DFT results

When CsAuBr2Cl (Cm, no. 8) (-1% biaxial strain in the (100) plane) is calculated with HSE06@PBE (remark: doubtful: the step to a band edge, which was taken from another method's bands, may not hold here), the calculated band-gap energy is 0.51 eV.
We ran HSE06 on K5As2O4(N3)3 (P1) and found that its calculated band-gap energy is 5.33 eV.
As measured, MoN (hexagonal, ordered, P63mc) has a band gap of 0 eV (a metal, no gap). When molybdenum mononitride (I41md, no. 109) is calculated with r²SCAN, the calculated band-gap energy is 0.00 eV.
When the lanthanum chromium vanadium oxide La2CrVO6 (P21/c, no. 14) is calculated with r²SCAN+U, the calculated band-gap energy is 0.97 eV.
When B3N2As (I-4m2, no. 119) (+0.8% biaxial strain in the (001) plane) is calculated with HSE06, the calculated band-gap energy is 1.72 eV.
We ran GGA-PBE on In2PSb (P-4m2) and found that its calculated band-gap energy is 0.00 eV.
We ran HSE06 on AgZn2InSe4 (I-42m) and found that its calculated band-gap energy is 1.49 eV.
When antifluorite sodium telluride is calculated with HSE06, the calculated band-gap energy is 2.94 eV.
We ran GW (G₀W₀@PBE) on the beryllium zinc sulfide BeZnS2 (P3m1, no. 156) (+3% uniaxial strain along [0001]) and found that its calculated band-gap energy is 4.21 eV.
In experiments on BiSI (Pnma), the band gap is 1.5 eV (powder, room-temperature diffuse reflectance). We ran DD-r²SCANH with spin-orbit coupling on bismuth sulfoiodide (Pmmn, no. 59) and found that its calculated band-gap energy is 1.34 eV.
As measured, unstrained AlN (adamantine, P63mc) has a band gap of 6.2 eV (300 K). When aluminum nitride (+3% biaxial strain in the (0001) plane) is calculated with r²SCAN, the calculated band-gap energy is 4.29 eV.
When LiAlSi (F-43m) (at 2.5 GPa) is calculated with LDA, the calculated band-gap energy is 0.00 eV.
In experiments on BeTe (F-43m) at ambient pressure, the band gap is 2.8 eV (indirect). We ran GGA-PBE on beryllium telluride (F-43m, no. 216) (at 6 GPa) and found that its calculated band-gap energy is 1.74 eV.
We ran GGA-PBE on the hafnium zirconium nitride HfZr3N4 (P-6m2, no. 187) and found that its calculated band-gap energy is 0.00 eV.
When the Lu-Pt-Zn compound LuPt2Zn3 (P6/mmm, no. 191) is calculated with r²SCAN, the calculated band-gap energy is 0.00 eV.
We ran GGA-PBE on the hafnium tin oxide HfSnO4 (Cmmm, no. 65) (+1% biaxial strain in the (001) plane) and found that its calculated band-gap energy is 2.06 eV.
Experiment gives CuAl0.5Ga0.5Se2 (alloy) a band gap of 2.21 eV (single crystal, 10 K, from A exciton series, wavelength-modulated reflectivity). When the copper aluminum gallium selenide Cu2AlGaSe4 (I-4, no. 82) is calculated with LDA, the calculated band-gap energy is 0.40 eV.
We ran HSE06 on the cesium lead scandium oxide CsPb2ScO6 (P-31m, no. 162) and found that its calculated band-gap energy is 2.89 eV.
When the cobalt magnesium zinc oxide CoMg3ZnO5 (Imm2, no. 44) is calculated with GGA-PBE, the calculated band-gap energy is 0.00 eV.
In experiments on InP (F-43m) at ambient pressure, the band gap is 1.41 eV (direct). When indium phosphide (at 4 GPa) is calculated with GW (G₀W₀@PBE), the calculated band-gap energy is 1.54 eV.
Experiment gives CaO (Fm-3m) a band gap of 6.9 eV (direct, optical). We ran r²SCAN on calcium oxide (P42/mnm, no. 136) and found that its calculated band-gap energy is 3.50 eV.
Measurements on CdSb2O6 (P-31m) find an optical gap of 3.48 eV (at an unstated temperature, from a diffuse-reflectance Tauc plot, on a powder). When CdSb2O6 (P-31m, no. 162) is calculated with HSE06, the calculated band-gap energy is 3.63 eV.
We ran r²SCAN+rVV10 on CuZn(OH)3Cl (P21/m) and found that its calculated band-gap energy is 1.80 eV.
When SrZn2As2 (P-3m1) is calculated with GGA-PBEsol, the calculated band-gap energy is 0.30 eV.